## LaCu2Ga [R-3m]
DFT (r2SCAN) results
remark: without LO-TO splitting
maximum zone-center phonon frequency (no LO-TO splitting): 220 cm⁻¹

## InN [F-43m], +1.6% biaxial strain in the (001) plane
AM05 results
remark: without LO-TO splitting
maximum zone-center phonon frequency (no LO-TO splitting): 439 cm⁻¹
experiment: InN (F-43m): highest zone-centre phonon 457 cm⁻¹ (film, Raman scattering)

## CdRh2In [Fm-3m]
DFT-PBEsol results
remark: without LO-TO splitting
maximum zone-center phonon frequency (no LO-TO splitting): 194 cm⁻¹

## LuAlO3 [I4/mcm]
DFT (r2SCAN) results
remark: has imaginary modes; without LO-TO splitting
maximum zone-center phonon frequency (no LO-TO splitting): 819 cm⁻¹

## KCdP [P63/mmc]
PBEsol+D3(BJ) results
remark: without LO-TO splitting
maximum zone-center phonon frequency (no LO-TO splitting): 296 cm⁻¹

## Mo2CuRuNi2Ga2 [C222]
DFT (r2SCAN) results
remark: without LO-TO splitting
maximum zone-center phonon frequency (no LO-TO splitting): 281 cm⁻¹

## NaAlSbH [P63mc]
hybrid DFT (HSE06) results
remark: without LO-TO splitting
maximum zone-center phonon frequency (no LO-TO splitting): 1673 cm⁻¹

## Ga3AlBi3As [Pm]
MACE-MPA-0 (machine-learned potential) results
remark: without LO-TO splitting
maximum zone-center phonon frequency (no LO-TO splitting): 286 cm⁻¹